Simulation summary

formula & space group & system & theory & result & experiment \\
\hline
UTi2H6 & R3 & - & r2SCAN meta-GGA & E_form -0.46 eV per atom & - \\
CsI & Fm-3m & (001) surface, 7.8 Å film & DFT (PBE) & surface IP 5.20 eV & CsI (Pm-3m): surface ionisation energy 6.45 eV (photoelectric threshold) \\
TaTiGe2Si2 & F222 & - & DFT (PBE) & density of electronic states g(E) within roughly 0.2 eV on either side of the Fermi level 0.305 states/eV per atom & - \\
PtRuAgAl & F-43m & - & PET-OMat-S (machine-learned potential) & E_form -0.16 eV per atom & - \\
CsBe2(BO3)F2 & R32 & - & HSE06 hybrid DFT & calculated electronic band gap 7.82 eV & optical gap 8.23 eV (UV absorption edge) \\
ScZr & Pmma & - & r2SCAN meta-GGA & crystallographic density D_x 4.75 g/cm3; cohesive energy 4.85 eV per atom; electronic density of states at the Fermi level N(E_F) 1.374 per eV per atom & - \\
NbS3-I & P-1 & - & HSE06 hybrid DFT & calculated electronic band gap 1.09 eV & band gap 1.0 eV (photoconduction edge) \\
Ti2VCN2 & I4mm & - & r2SCAN meta-GGA & density of electronic states g(E) within roughly 0.2 eV on either side of the Fermi level 0.437 states/eV per atom; Drude ħω_p (rms average over x, y and z) 5.600 eV; intraband plasma frequency ω_p (E ∥ ab) 6.414 eV; Drude plasma frequency for light polarized along c 3.435 eV; direction-averaged ρλ 8.043 10⁻¹⁶ Ω m²; bulk resistivity × MFP, basal plane 6.333 10⁻¹⁶ Ω m² & - \\
AlNbO4 & P2/c & - & r2SCAN meta-GGA & low-frequency dielectric constant 22.1 & AlNbO4 (C2/m): static permittivity 12 (ceramic, microwave frequency) \\
ZrSSe & - & nanosheet, 2L, θ = 180°, S atop Se & PBE+D3(BJ) & interlayer binding energy E_b of the two sheets 0.280 J/m² & - \\
TiMoN2 & P-6m2 & - & SevenNet-l3i5 (machine-learned potential) & lowest optical phonon frequency at Γ (imaginary shown as negative) -127.7 1/cm & - \\
CsVOS2 & C2/m & - & DFT (PBE) & cell volume per atom 34.1 Å³/atom & - \\
BiCuSeCl2 & Pnma & - & HSE06 hybrid DFT & calculated lowest direct bandgap 1.79 eV & band gap 1.33 eV (powder, 300 K, diffuse reflectance) \\
MgO & Fm-3m & at 1.5 GPa & B3LYP & calculated E_g (direct) 7.042 eV & MgO (rock-salt, Fm-3m) at ambient pressure: band gap 7.8 eV (approximate) \\
Na4Li2Te5 & Imm2 & - & r2SCAN meta-GGA & cell volume per atom 28.9 Å³/atom & - \\
rock-salt SrS & Fm-3m & ε_[111] = +2.4%, uniaxial & DFT (PBEsol) & length of lattice vector a 5.998 angstrom; crystallographic density D_x 3.686 g/cm3; average distance from each atom to its closest neighbor 2.999 angstrom; shortest S nearest-neighbour distance 2.999 angstrom; distance from S to its farthest first-shell neighbor 2.999 angstrom; mean ε_trans -0.666 % & unstrained SrS (Fm-3m): a = 6.019 Å, density 3.643 g/cm³ \\
Be-doped BAs (10^19.2 cm⁻³) grown at 900 °C with an anion share of 1 & - & - & HSE06 (33% exact exchange in cubic BN) with charge corrections & acceptor ionisation energy 0.0488 eV & - \\
α-quartz SiO2 & - & external pressure of 2 GPa & Vashishta (force field) & cell volume per atom 12.0 Å³/atom & SiO2 (P3221) at ambient pressure: volume 12.55 Å³/atom (diffraction) \\
RhPtBi3Sb & C2/m & - & r2SCAN meta-GGA & crystallographic density D_x 11.44 g/cm3; formation energy with respect to competing phases 111 meV/atom; cohesive energy 3.63 eV per atom; electronic density of states at the Fermi level N(E_F) 0.52 per eV per atom & - \\
β-Ga2O3 & - & (100) facet, 11.9 Å thin film & DFT-LDA & surface IP 7.38 eV & - \\
Zr3MoN4 & P-6m2 & - & DFT (PBEsol) & cell volume per atom 11.2 Å³/atom & - \\
TlBa2NbO6 & I4/m & - & G₀W₀@r2SCAN, before the exciton & calculated E_g (G0W0, no excitonic correction) 3.61 eV & - \\
tetragonal CsO2 & - & +3% biaxial strain in (110), no Poisson relaxation & DFT (PBEsol) & density of electronic states g(E) within roughly 0.2 eV on either side of the Fermi level 2.191 states/eV per atom; mean Fermi speed 0.893 10⁵ m/s; Drude ħω_p (rms average over x, y and z) 1.748 eV; direction-averaged ρλ 14.65 10⁻¹⁶ Ω m²; strain energy per atom 7.322 meV/atom; average in-plane stress (tensile positive) 1.423 GPa & - \\
NaInPb6 & Fm-3m & - & r2SCAN meta-GGA & crystallographic density D_x 9.62 g/cm3; formation energy with respect to competing phases 13 meV/atom; cohesive energy 2.62 eV per atom; electronic density of states at the Fermi level N(E_F) 0.40 per eV per atom & - \\
K2ScCrO4 & R-3m & transition: Curie & r2SCAN+U fit to orders, Monte Carlo & T_C from J_ij fitted to energies of spin configurations 26 K & - \\
Ca2MnTeO6 & R-3 & - & r2SCAN+U & largest atom-resolved magnetic moment 4.20 μB; magnetization 0.00 T; lowest energy among non-FM spin configurations, referenced to FM -19.4 meV per magnetic atom & - \\
rock-salt CsF & - & -3% (001) biaxial strain & GW (G₀W₀@PBEsol) & calculated electronic band gap 8.32 eV & unstrained CsF (rocksalt, Fm-3m): band gap 9.9 eV \\
InGaS2 & P63mc & nanosheet, 2L & DFT-LDA & cleavage energy E_cl 0.18 J/m² & - \\
LuZrSb & I4/mmm & - & r2SCAN meta-GGA & crystallographic density D_x 8.81 g/cm3; cohesive energy 5.03 eV per atom; electronic density of states at the Fermi level N(E_F) 0.89 per eV per atom & - \\
NbTe2 & - & sheet, -1.2% biaxial strain in its plane & rSCAN & calculated electronic band gap 0.00 eV & - \\
GdIr6B3 & P-6 & - & r2SCAN meta-GGA & magnetic moment per atom 0.71 μ_B/atom & - \\
B6P & R-3m & -1.2% (0001) biaxial strain & vdW-DF-C09 & m_e* 0.38 m₀ & - \\